Computed values

When a Sn atom occupying a Bi lattice site in bismuth oxide (space group #14) (site 4e at 0.21 0.59 0.07, in the growth that favours it most) is calculated with r²SCAN with HSE06 band edges, the formation energy for E_F in the middle of the band gap is 1.66 eV.
When ordered Sn0.5Si0.5As (space group #122) is calculated with DFT (PBEsol), the formation energy per atom is 0.09 eV atom⁻¹.
We ran HSE06+SOC on electrons in AgZnF3 (space group R-3c) and found that its maximum PF/τ at 300 K is 2.8 ×10¹⁰ W/(m K² s), its maximum PF/τ at 600 K is 7.8 ×10¹⁰ W/(m K² s) and its maximum PF/τ at 900 K is 14 ×10¹⁰ W/(m K² s).
We ran r²SCAN+rVV10 on CrTe5 (space group P2/m) and found that its 3d-projected local density of states at the Fermi level per eV per chromium atom is 0.14, its 5s-projected local density of states at the Fermi level per eV per tellurium atom is 0.014 and its 5p-projected local density of states at the Fermi level per eV per tellurium atom is 0.22.
We ran r2SCAN meta-GGA on ordered Hf0.5Zr0.5Ge (space group #166) and found that its R at λ = 450 nm is 46 %, its R at λ = 550 nm is 51 %, its R at λ = 633 nm is 50 % and its R at λ = 650 nm is 51 %.
We ran r2SCAN meta-GGA on YBO3 (space group Cmcm) and found that its rms vibrational amplitude of Y in the a direction at 298 K is 0.062 angstrom, its u_rms(Y) along b at 298 K is 0.061 angstrom, its r.m.s. amplitude of thermal vibration of Y along the c-axis at T = 298 K is 0.058 angstrom, its rms vibrational amplitude of B in the a direction at 298 K is 0.064 angstrom, its u_rms(B) along b at 298 K is 0.064 angstrom and its r.m.s. amplitude of thermal vibration of B along the c-axis at T = 298 K is 0.059 angstrom.
When NiRhAu2 (space group #99) is calculated with r²SCAN+SOC, the Ni orbital moment for magnetization along the c axis is 0.060 μ_B and the Ni orbital moment for magnetization along the a axis is 0.048 μ_B.
We ran HSE06 hybrid DFT on gamma′-gallium selenide and found that its calculated VBM–CBM gap is 1.70 eV. Experimentally, GaSe (P-6m2) has a band gap of 1.99 eV (band-edge photoluminescence peak).
When InAl3STe5 (space group #8) (at 1.5 GPa) is calculated with rMS-RPBEl (remark: doubtful), the electron effective mass m* is 0.28 m_0.
When Ba2TiVO6 (space group I4/mmm) is calculated with r²SCAN+U, the electron effective mass m* is 0.94 m_0.
When CsAuS (space group #63) (at 300 K) is calculated with r²SCAN+rVV10, the frequency below which phonons contribute 50% of κ_L is 27 cm⁻¹ and the frequency below which phonons contribute 90% of κ_L is 63 cm⁻¹.
We ran HSE06 hybrid DFT on Sr3Th3NpN8 (space group #166) and found that its calculated min. direct gap is 2.42 eV.
When ordered Sn0.875Si0.125 (space group #115) is calculated with TM, the calculated VBM–CBM gap is 0.00 eV.
When AlBr (space group Cmcm) is calculated with r²SCAN+D4, the formation energy per atom is -0.58 eV atom⁻¹.
When Sc6SeO12 (space group R-3) (at 600 K) is calculated with r2SCAN meta-GGA, the lattice thermal conductivity along the a axis is 3.4 W/mK, the κ_L,b is 3.4 W/mK and the lattice part of the thermal conductivity along c is 4.0 W/mK.
When HRhTe2 (space group #31) is calculated with HSE06+D3(BJ) (remark: without LO-TO splitting), the highest phonon wavenumber at q = 0 (without LO–TO splitting) is 2033 cm⁻¹.
When NiTi2S4 (space group #12) is calculated with r2SCAN meta-GGA, the 11 component of the elastic stiffness tensor in Voigt notation is 141 GPa, the 12 component of the elastic stiffness tensor in Voigt notation is 32.3 GPa, the 13 component of the elastic stiffness tensor in Voigt notation is 48.3 GPa, the 22 component of the elastic stiffness tensor in Voigt notation is 174 GPa, the 23 component of the elastic stiffness tensor in Voigt notation is 43.9 GPa and the 33 component of the elastic stiffness tensor in Voigt notation is 151 GPa.
We ran r2SCAN meta-GGA on CrMn2Ru (space group P4/mmm) and found that its average Bader charge of Cr is 0.34 e, its average Bader charge of Mn is 0.35 e and its average Bader charge of Ru is -1.05 e.
We ran PET-OMAD-S+D3(BJ) (machine-learned potential) on Zr2N2Se (space group #194) (+0.5% biaxial strain in the (0001) plane) and found that its mean atomic volume is 14.7 Å³ per atom.
When La2Rh3Si (space group #166) is calculated with r2SCAN meta-GGA, the plasma energy ħω_p is 4.52 eV, the Fermi-surface rms average of v_F is 5.68 ×10⁵ m/s, the product of electrical resistivity ρ and carrier mean free path λ is 14.1 ×10⁻¹⁶ Ω m², the smallest intraband plasma frequency is 4.03 eV, the maximum plasma energy ħω_p is 5.36 eV and the ρλ product along the best axis is 10.7 ×10⁻¹⁶ Ω m².
When ScHfFeCu (space group #99) is calculated with r2SCAN meta-GGA, the 3d-projected local density of states at the Fermi level per eV per scandium atom is 0.67, the 5d-projected local density of states at the Fermi level per eV per hafnium atom is 0.63, the 3d-projected local density of states at the Fermi level per eV per iron atom is 0.64 and the 3d-projected local density of states at the Fermi level per eV per copper atom is 0.14.
We ran r2SCAN meta-GGA on La2Ag2Zn15 (space group R-3m) (remark: metallic, and in good metals electrons carry most of the heat) and found that its Pugh's ratio B/G is 1.98, its longitudinal sound velocity v_L is 4.35 km/s, its speed of sound (transverse waves) is 2.39 km/s, its mean sound velocity v_m is 2.67 km/s, its Debye temperature T_D is 311 K and its lower limit of lattice thermal conductivity is 0.78 W/mK.
When Cu2Al2Se3S (0 0 1) (space group #5) (outermost layer Se, subsurface Al, from the bulk band edges) is calculated with r2SCAN meta-GGA, the surface ionisation energy is 5.43 eV.
We ran HSE06 hybrid DFT on a Li atom occupying a Mg lattice site in Cu2MgSiTe4 (space group #121) and found that its (0/-1) thermodynamic transition level above the valence band edge is 0.07 eV and its (0/-1) thermodynamic transition level below the conduction band edge is 1.49 eV.